Cs2IrTe3O12 (C2/m), at 600 K by r2SCAN → 50% quantile of the κL-weighted phonon frequency distribution 47 cm-1, 90% quantile of the κL-weighted phonon frequency distribution 253 cm-1
Sr3Pd2O6 (C2/c) by r2SCAN → high-frequency dielectric constant 5.19, ionic contribution to the dielectric constant 7.40, refraction index 2.28, birefringence δ 0.410, normal-incidence reflectance below the band gap 0.152, electronic part of the polarisability (αel) 21.6 Å³ per formula unit
C12H14MgN4O10 (P-1) by r2SCAN+rVV10 → volume 9.1 Å³ per atom [observed: volume = 9.51 Å³/atom (292 K, diffraction)]
film of Ag(111) on Y2SiO5(001) (X2 oxyorthosilicate structure) by r2SCAN+rVV10 with HSE06 band edges → n-SBH 3.55 eV